First-principles data

r²SCAN predicts that hcp Co (+1% uniaxial strain along [1-100]) has an electronic DOS in a window of about ±0.2 eV centered on the Fermi energy of 0.773 states/eV per atom, a spin polarization P close to the Fermi level of -67.92 %, a largest atomic spin magnetic moment of 1.828 μB, a total energy per atom referenced to zero strain of 0.686 meV/atom and a uniaxial tensile stress (negative in compression) of 2.122 GPa. In the lab, unstrained Co (P63/mmc) shows an ordered moment of 1.71 μB (powder, for Co).
PBEsol+SOC predicts that a (100)-oriented surface of Co3Si in #59 (4.0 Å film) has an electronic DOS in a window of about ±0.2 eV centered on the Fermi energy of 1.286 states/eV per atom, a largest atomic spin magnetic moment of 1.540 μB and a largest orbital moment magnitude on any atom of 0.102 μB.